| Formula | Symmetry | System | experiment | Functional | Cell volume per atom [Å³/atom] |
|---|---|---|---|---|---|
| LaScS3 | Pnma | - | - | r2SCAN | 22.9 |
| HfMoN2 | P-6m2 | - | - | r2SCAN | 10.8 |
| RbAlF4 | Cmcm | - | RbAlF4 (P4/mbm): volume = 13.84 Å³/atom (diffraction) | r2SCAN | 14.8 |
| LaCuZn2 | Cmcm | - | - | PBE | 19.5 |
| Y2CF2 | R-3m | - | - | vdW-DF3-opt2 | 15.8 |
| Tl2HgTe2 | P2_1/c | - | - | r2SCAN+rVV10 | 34.7 |
| T2-MgAl2C2 | P-3m1 | - | volume = 11.49 Å³/atom (298 K, diffraction) | PBE | 11.6 |
| Al3N2As | P3m1 | - | - | PET-MAD-S 1.6 (machine-learned potential) | 13.6 |
| TaVC | P3m1 | - | - | PET-OMat-S (machine-learned potential) | 12.5 |
| SiSn | Imm2 | - | - | LDA | 27.6 |
| CaIr2Ge2 | I4/mmm | - | - | r2SCAN+rVV10 | 17.7 |
| Sc2InGaN4 | Cmmm | - | - | PBEsol | 11.1 |
| CsCl-type ZrRu | - | (001) in-plane biaxial strain of +3% | unstrained ZrRu (Pm-3m): volume = 17.16 Å³/atom (diffraction) | PBEsol | 17.6 |
| ZrPt3 | P6_3/mmc | - | ZrPt3 (Pm-3m): volume = 15.88 Å³/atom (diffraction) | PBEsol | 16.0 |
| Cs4PtCN2 | P4/mmm | non-spin-polarized | - | r2SCAN | 29.7 |
| WSeS | P-3m1 | - | - | r2SCAN+D3(BJ) | 19.2 |